Simulation summary

Within r²SCAN+rVV10, tetragonal bismuth pentafluoride (I4/m) (remark: without LO-TO splitting) is found to have a highest optical phonon frequency at Γ of 598 cm-1. Measurements on it find a highest zone-centre phonon of 618 cm⁻¹ (powder, 293 K, infrared spectroscopy).

alpha-boron (R-3m) ((10-10) in-plane biaxial strain of -2.4%) was studied in PET-OMAD-S (machine-learned potential), where its strain energy per atom equals 14.93 meV/atom and its mean in-plane normal stress in the tension-positive convention equals -14.57 GPa.

Within r2SCAN meta-GGA, orthorhombic Rh1 Ru1 Tc6 (Pmm2) is found to have a formation enthalpy of -0.08 eV per atom.

Within PET-OMAD-S (machine-learned potential), CaAl2Si2-type BaMg2As2 (P-3m1) is found to have a bulk modulus K of 47 GPa.